Simulation summary

monoclinic Mg2Cd3SeS4 in Cm, no. 8 by PBEsol (remark: without LO-TO splitting) -> top optical phonon 345 cm-1
cubic TiV4W in F-43m, no. 216 by PET-OMat-S (machine-learned potential) (remark: without LO-TO splitting) -> top optical phonon 375 cm-1
3R-ZnIn2S4, +1% biaxial strain in the (0001) plane by PET-OMAD-S+D3(BJ) (machine-learned potential) (remark: without LO-TO splitting) -> top optical phonon 365 cm-1
orthorhombic C2H6N4O4PRb in Fdd2, no. 43 by r2SCAN+rVV10 (remark: without LO-TO splitting) -> top optical phonon 3562 cm-1
monoclinic TlSbF4 in P21/c, no. 14 by r2SCAN (remark: without LO-TO splitting) -> top optical phonon 554 cm-1
tetragonal Pt8Pd in I4/mmm, no. 139 by GFN1-xTB (tight binding) (remark: without LO-TO splitting) -> top optical phonon 145 cm-1
orthorhombic BaNd2O4 in Pnma, no. 62 by r2SCAN (remark: without LO-TO splitting) -> top optical phonon 563 cm-1
WVC2 in P31m by PET-OMat-S (machine-learned potential) (remark: without LO-TO splitting) -> top optical phonon 761 cm-1
tetragonal ZrAg5Sb in P4/mmm, no. 123 by PET-MAD-S 1.6 (machine-learned potential) (remark: without LO-TO splitting) -> top optical phonon 160 cm-1
tetragonal GeO2 by MACE-MPA-0 (machine-learned potential) (remark: without LO-TO splitting) -> top optical phonon 775 cm-1; vs measured: highest zone-centre phonon = 873 cm⁻¹ (rutile-type, 300 K, micro-Raman spectroscopy)
BaZrP2O8 in P-3m1 by PBEsol (remark: without LO-TO splitting) -> top optical phonon 1182 cm-1
HgZn2Te3 in P3m1 by HSE06 (remark: without LO-TO splitting) -> top optical phonon 184 cm-1
orthorhombic CuZnSnO4 in Imma, no. 74 by r2SCAN (remark: without LO-TO splitting) -> top optical phonon 659 cm-1
orthorhombic La2AuAg3 in Pmm2, no. 25, at 3 GPa by PET-OMat-S (machine-learned potential) (remark: without LO-TO splitting) -> top optical phonon 166 cm-1
tetragonal K2HgSnSe4 in I-42m, no. 121, -3% biaxial strain in the (001) plane by PET-MAD-S 1.6 (machine-learned potential) (remark: without LO-TO splitting) -> top optical phonon 237 cm-1
tetragonal Zr2Ni2InSb in I-42d, no. 122 by r2SCAN (remark: without LO-TO splitting) -> top optical phonon 230 cm-1